Calculated properties

InAs₃O₉ (Cc), p-type carriers / HSE06 with spin–orbit coupling / Seebeck coefficient at 900 K (doping 1e+18 per cm³) 780 μV/K / Seebeck coefficient at 900 K (doping 1e+19 per cm³) 582 μV/K / Seebeck coefficient at 900 K (doping 1e+20 per cm³) 384 μV/K / Seebeck coefficient at 900 K (doping 1e+21 per cm³) 188 μV/K
HgCsTe₂ (Cccm) / r²SCAN+rVV10 / electrons per atom (filled shells, Te 5p) 4.7 / band centre from the Fermi level (filled shells, Te 5p) -2.23 eV
NbLa₂RbO₆ (C2/m) / DFT-r2SCAN / electrons per atom (filled shells, Nb 4d) 2.6 / band centre from the valence band top (filled shells, Nb 4d) -3.05 eV / electrons per atom (filled shells, O 2p) 4.8 / band centre from the valence band top (filled shells, O 2p) -1.55 eV
Si₅S₆ (C2/m), -1.6% strain applied along the [100] axis / AM05 / density of states within about 0.4 eV of the Fermi level 0.294 states/eV per atom
Cu₃PbO₄ (Pc) / SevenNet-0 (machine-learned potential) (remark: doubtful: it relaxed to a cell whose proportions differ from the given one's by over 8%) / bulk modulus 91 GPa
BiGa2O5 (Pc) / r²SCAN+rVV10 / formation energy -1.75 eV/atom
GaPtCa (Pnma) / DFT-r2SCAN / elastic constant (C11) 119 GPa / elastic constant (C12) 69.0 GPa / elastic constant (C13) 68.7 GPa / elastic constant (C22) 126 GPa / elastic constant (C23) 92.6 GPa / elastic constant (C33) 129 GPa
LaV2Si2C (P4/mmm), neutral Si interstitial, 24-atom cell, from the pure elements / optB86b-vdW (remark: doubtful: it includes the strain energy of another functional's geometry) / formation energy 4.56 eV
Zn2CrF6 (P21/c) / r²SCAN+U and HSE06 / highest polar longitudinal frequency 558 cm-1
epsilon1-Cu₃Ge (Pmmn), -1% strain applied along the [100] axis / DFT-r2SCAN / lattice constant a 4.137 Å / lattice constant b 5.257 Å / lattice constant c 4.541 Å / density 8.852 g/cm³ / mean distance to the nearest neighbour 2.556 Å / shortest distance from Cu to its first shell of neighbours 2.549 Å; vs experiment: Cu3Ge (Pmmn): a = 4.2 Å (on the paper's own axes)
Ti5W3 (Cmmm) / DFT-HSE06 (remark: doubtful: it includes the strain energy of another functional's geometry) / formation energy 0.11 eV/atom
orthorhombic Ag₃Sn(100)/cubic Au(111) / r²SCAN+rVV10 / work of separation 2.10 J/m² / shortest distance across 2.90 Å / contact potential -0.72 eV
Tl₄Pd₁₁NiH₃ (Pmmm), double counting: fixed, bands: r2scan, kelvin: 600 / r²SCAN+DMFT at 600 K with a fixed double counting / magnetic ions' share of the states at the poorer edge of the gap by DMFT, taken as 0 if there is no gap or a wide band sets it 0.00 %
ScNbNi2Sn2 (R3m) / DFT-r2SCAN / shear modulus 77.6 GPa / Young's modulus 194 GPa / Poisson ratio 0.25 / density 7.48 g/cm³ / hydrostatic bulk modulus 129 GPa / universal anisotropy index 0.04
Ga₈CoY₂ (P4/mmm) / DFT-r2SCAN / electrons per atom (filled shells, Y 4d) 2.5 / band centre from the Fermi level (filled shells, Y 4d) -2.87 eV / electrons per atom (filled shells, Co 3d) 8.0 / band centre from the Fermi level (filled shells, Co 3d) -1.81 eV / electrons per atom (filled shells, Ga 4s) 1.1 / band centre from the Fermi level (filled shells, Ga 4s) -6.43 eV
La4Al (C2/m) / DFT-r2SCAN / elastic constant (C11) 72.0 GPa / elastic constant (C12) 8.3 GPa / elastic constant (C13) 13.3 GPa / elastic constant (C22) 45.1 GPa / elastic constant (C23) 26.7 GPa / elastic constant (C33) 40.5 GPa
PtTi₃O (Pm-3m) / DFT-r2SCAN / formation energy -1.64 eV/atom
BiAgTeO₆ (P-31c) / DFT-r2SCAN / shear modulus 19.5 GPa / Young's modulus 54.0 GPa / Poisson ratio 0.39 / density 7.02 g/cm³ / hydrostatic bulk modulus 60.1 GPa / universal anisotropy index 4.7
B3 AlSb, antimony vacancy defect (Vac_Sb) / r²SCAN+rVV10 with HSE06 band edges (remark: further charges may be stable) / zero phonon line (electron capture at charge 0) 0.96 eV / relaxation energy (electron capture at charge 0) 0.38 eV / mean phonon energy (electron capture at charge 0) 20 meV / lower bound on the Huang Rhys factor (electron capture at charge 0) 18.8 / classical barrier to nonradiative capture (electron capture at charge 0) 0.21 eV / emission peak if radiative (electron capture at charge 0) 0.57 eV
TaHf₃C₄ (R-3m) / DFT-r2SCAN / wavelength (dip in reflectance) 720 nm / reflectance (dip in reflectance) 32 %
Na2ZnF4 (Fd-3m), (210) surface / DFT-r2SCAN / surface energy 0.65 J/m2
CaIrO3 (Cmcm), dilute Cu solute / DFT-r2SCAN (remark: it replaces Ir) / heat of solution at saturation 0.96 eV / change of volume -2.6 Å³ per solute atom / solute moment 0.8 μB
Ge₂Bi₂Se₅, two-dimensional structure, both in-plane lattice constants changed by -0.5% / mTASK / ionization energy 5.32 eV
Co₉WNb₂ (P4/mmm) / DFT-r2SCAN / mean interband ε2 from 800 to 2500 nm 32
alpha-Si₃N₄, interstitial silicon (Siᵢ) / r²SCAN with HSE06 band edges / zero phonon line (electron capture at charge +2) 3.29 eV / relaxation energy (electron capture at charge +2) 0.80 eV / mean phonon energy (electron capture at charge +2) 70 meV / lower bound on the Huang Rhys factor (electron capture at charge +2) 11.3 / classical barrier to nonradiative capture (electron capture at charge +2) 1.95 eV / emission peak if radiative (electron capture at charge +2) 2.50 eV
TiNi on Ge(001) / DFT-r2SCAN / interface energy 0.37 J/m²
Zn₅Au₄Pt (P4/mmm) / DFT-r2SCAN / electrons per atom (filled shells, Pt 5d) 9.4 / band centre from the Fermi level (filled shells, Pt 5d) -3.50 eV / electrons per atom (filled shells, Au 5d) 9.8 / band centre from the Fermi level (filled shells, Au 5d) -5.15 eV / electrons per atom (filled shells, Zn 3d) 10 / band centre from the Fermi level (filled shells, Zn 3d) -7.85 eV
AlAu₄Mn₂Mg (P4/mmm) / DFT-r2SCAN / states at the Fermi level 0.31 per eV per atom
Al₃NiTi₃Si₂ (P-62m) / DFT-r2SCAN / resistivity times mean free path along worst axis 19.4 ×10⁻¹⁶ Ω m² / spin polarisation of current -41 %
ScAgTe₃ (P2₁/m) / r²SCAN+rVV10 / plasma frequency 0.79 eV / rms Fermi velocity 2.73 ×10⁵ m/s / resistivity times mean free path 245 ×10⁻¹⁶ Ω m² / lowest plasma frequency 0.22 eV / highest plasma frequency 1.07 eV / resistivity times mean free path along best axis 157 ×10⁻¹⁶ Ω m²
GaNi₈Sc₃ (R3m) / DFT-r2SCAN / colour CIELAB (L*) 80 / colour CIELAB (a*) 3 / colour CIELAB (b*) 3 / colour CIELAB (C*) 4
InZnKP₂ (C2/m) / r²SCAN+rVV10 shifted to the HSE06 gap / theoretical onset above band gap 0.13 eV / onset of direct absorption at 10 per μm 2.73 eV / direct absorption at 589 nm 3.3 per μm / efficiency of an ideal solar cell 0.5 μm thick by direct absorption 25.8 %